Computed values

With r²SCAN+rVV10, we obtain for ordered TeBr$_{0.5}$Cl$_{0.5}$(30$\bar{2}$) (space group C2/m) a surface energy σ of 0.1 J m⁻².
With r²SCAN+rVV10, we obtain for AsCdPSn (space group R3m) an electric field gradient V$_{zz}$ at Cd of 15.1 ×10²¹ V/m², an asymmetry parameter of the electric field gradient at Cd of 0.00, an electric field gradient V$_{zz}$ at Sn of -12.7 ×10²¹ V/m², an asymmetry parameter of the electric field gradient at Sn of 0.00, an electric field gradient V$_{zz}$ at As of -12.0 ×10²¹ V/m² and an asymmetry parameter of the electric field gradient at As of 0.00.
Calculations on Zn2WMoO6 (space group P21/c) with HSE06 yield a calculated VBM–CBM gap of 1.3 eV.
With GFN1-xTB (tight binding), we obtain for a neutral S-on-Se antisite defect (site 1 of 4) in NbS$_{2}$Se$_{2}$W (space group Cm) (24-atom simulation cell) a D(E) averaged from about 0.4 eV below to about 0.4 eV above E$_{F}$ of 0.617 states/eV per atom.
Calculations on Ba2BiAlS5 (space group Pnma) with r2SCAN yield a ΔE$_{f}$ of -1.7 eV per atom.
Calculations on Co$_{2}$Si (001)/MgPdF$_{6}$ (01$\bar{1}$2) with r²SCAN+rVV10 with HSE06 band edges (remark: this method failed a lab check: a barrier's change between two metals on one substrate) yield a Schottky barrier Φ$_{n}$ of 0.894 eV and a Schottky barrier Φ$_{p}$ of 3.34 eV.
Calculations on a thin (110)-oriented layer of CuLa$_{3}$O$_{6}$ (approximately 10 Å thick, indexed in the ordered unit cell, with Se on the outermost O sites) with WC yield an E$_{vac}$ − E$_{CBM}$ of 5.1 eV.
With r²SCAN with HSE06's shift, we obtain for amorphous HfZrAlO$_{x}$ (Hf:Zr:Al = 62:21:17) (remark: a learned potential made the glass) a calculated optical gap E$_{opt}$ from Tauc extrapolation of 5.292 eV and a refractive index at 633 nm of 2.089.
Calculations on CaMgO$_{6}$Ti$_{2}$ (space group C2/c) with r2SCAN yield a hole effective mass at 10° from the a* axis of 2.1 m₀, a hole effective mass along [010] of 6.8 m₀ and a hole effective mass at 10° from the c axis of 11 m₀.
Calculations on Ca2MgBe6Al3As9 (space group P63) with r2SCAN yield a net magnetic moment μ of 0.0 Bohr magnetons per atom.
With HSE06, we obtain for Ta2Si (space group I4/mcm) (+2.4% uniaxial strain along [110]) a D(E) averaged from about 0.2 eV below to about 0.2 eV above E$_{F}$ of 0.389 states/eV per atom.
With r²SCAN+rVV10, we obtain for C$_{15}$H$_{18}$FeLiN (space group P$\bar{1}$) a Fe 3d orbital occupancy per atom of 6.7, an occupied Fe 3d band center relative to the valence band maximum of -0.73 eV, a C 2p orbital occupancy per atom of 2.9, an occupied C 2p band center relative to the valence band maximum of -5.52 eV, a N 2p orbital occupancy per atom of 3.3 and an occupied N 2p band center relative to the valence band maximum of -4.95 eV.
Calculations on Ca$_{2}$Cl$_{7}$Cs$_{2}$Tl (space group I4/mmm) with r²SCAN+rVV10 yield an electric field gradient V$_{zz}$ at Cs of -2.90 ×10²¹ V/m², an asymmetry parameter of the electric field gradient at Cs of 0.00, a magnitude of C$_{Q}$(Cs) of 0.241 MHz, a max. NQR freq. (Cs) of 0.052 MHz, an electric field gradient V$_{zz}$ at Tl of 0.39 ×10²¹ V/m² and an asymmetry parameter of the electric field gradient at Tl of 0.00.
With r2SCAN, we obtain for Al$_{2}$Ni$_{5}$Zn (space group I4/mmm) a lightness (L*) of 80, a colour parameter a* of 0.00, a CIE b* of 6 and a chroma (C*$_{ab}$) of 6.
Calculations on NbSiZr (space group I4/mmm) with PBEsol yield a calculated VBM–CBM gap of 0.0 eV.
Calculations on anorpiment (arsenic trisulfide) with HSE06 yield a calculated VBM–CBM gap of 2.6 eV. Experiment gives As2S3 (amorphous) an optical gap of 2.27 eV.
With PBEsol, we obtain for a neutral K-site vacancy (site 2 of 2) in I$_{6}$K$_{2}$LaRb (space group R3) (30-atom supercell, referenced to the pure elements) an E$_{form}$ of 4.2 eV.
Calculations on Cu$_{2}$MgO$_{8}$P$_{2}$ (space group P1) (temp. 600 K) with r2SCAN yield a cutoff frequency for 50% of the phonon heat transport in 100 nm grains of 75 cm^-1 and a cutoff frequency for 90% of the phonon heat transport in 100 nm grains of 232 cm^-1.
Calculations on a Se-site vacancy in Se$_{4}$SnZn$_{2}$ (space group I$\bar{4}$) with r²SCAN+rVV10 with HSE06 band edges yield a (2+/1+) defect level above the top of the valence band of 0.16 eV, a (2+/1+) defect level below the bottom of the conduction band of 1.61 eV, a (1+/0) defect level above the top of the valence band of 0.35 eV and a donor ionization energy (1+/0) of 1.42 eV.
Calculations on ordered Hg$_{0.5}$Zn$_{0.5}$S$_{0.5}$Te$_{0.5}$ (space group I2$_{1}$2$_{1}$2$_{1}$) with PBEsol yield a ΔE$_{f}$ of -0.4 eV per atom.
Calculations on CrMnO$_{6}$W (space group P$\bar{1}$) with r²SCAN+U yield a Néel temperature of 96 K, a T$_{MF}$ of 188 K and a Curie–Weiss θ of 75 K.
With HSE06, we obtain for As on the Al site in amorphous AlN (atomic ratio Al:N = 50:50) (remark: this method missed its lab check in oxides; a learned potential made the glass; only 2 of 6 sites gave a value) a SD of vertical charge transition level from E$_{VBM}$ across defect sites (q: +2 → +1) of 0.84 eV.
Calculations on BiMnO$_{5}$Sn (space group Pbam) with r²SCAN+U yield a V/N of 13 Å³ per atom.
With r2SCAN, we obtain for bismuth dioxide (space group I4/m) a lightness (L*) of 43, a colour parameter a* of -4, a CIE b* of 1 and a chroma (C*$_{ab}$) of 4.
With HSE06 + spin-orbit coupling, we obtain for the In$_{0.5625}$Al$_{0.4375}$As$_{0.1875}$Sb$_{0.8125}$/GaSb heterojunction on a (001) GaSb substrate a conduction band offset E$_{c}$(GaSb) − E$_{c}$(In$_{0.5625}$Al$_{0.4375}$As$_{0.1875}$Sb$_{0.8125}$) of -0.115 eV, a valence band offset E$_{v}$(In$_{0.5625}$Al$_{0.4375}$As$_{0.1875}$Sb$_{0.8125}$) − E$_{v}$(GaSb) of -0.158 eV, a calculated band gap E$_{g}$ of In$_{0.5625}$Al$_{0.4375}$As$_{0.1875}$Sb$_{0.8125}$ of 0.862 eV and a calculated band gap E$_{g}$ of GaSb of 0.589 eV.
Calculations on Ir$_{12}$P$_{7}$Y$_{2}$ (space group P$\bar{3}$) with r2SCAN yield an imaginary part of the dielectric constant due to interband transitions at 0.5 eV of 48, an imaginary part of the dielectric constant due to interband transitions at 0.75 eV of 28, an imaginary part of the dielectric constant due to interband transitions at 1 eV of 22, an imaginary part of the dielectric constant due to interband transitions at 1.25 eV of 16, an imaginary part of the dielectric constant due to interband transitions at 1.5 eV of 15 and an imaginary part of the dielectric constant due to interband transitions at 2 eV of 15.
Calculations on Ba$_{2}$CrNbO$_{6}$ (space group P6$_{3}$/mmc) with r²SCAN+U yield a pressure coefficient of the highest-frequency mode of 6.8 cm-1/GPa, a Grüneisen constant of the highest-frequency vibration of 1.27, a lowest Grüneisen parameter among modes from 50 cm-1 upward of 0.42 and an elastic bulk modulus of 149 GPa.
Calculations on Br$_{2}$FSm (space group R3m) with r²SCAN+rVV10 yield a m$_{e}$* of 0.91 m₀.
With r2SCAN, we obtain for As$_{3}$Sr$_{2}$Zn$_{2}$(001) (space group C2/m) (top layer Sr, then As, from the bulk band edges) an E$_{vac}$ − E$_{CBM}$ of 2.7 eV.
Calculations on Ga$_{3}$Ge$_{2}$La$_{3}$Pd (space group P$\bar{6}$2m) with r2SCAN yield a ΔE$_{f}$ of -0.8 eV per atom.
With r2SCAN, we obtain for zircon-type bismuth vanadate a lattice parameter a of 7.308 angstrom and a unit cell dimension c of 6.440 angstrom. Experiment gives BiVO4 (I41/amd) a = 7.303, c = 6.584 Å (diffraction).
With r²SCAN+rVV10, we obtain for C$_{13}$H$_{18}$F$_{3}$NO$_{4}$ (space group P2$_{1}$) a m$_{e}$* of 12.00 m₀.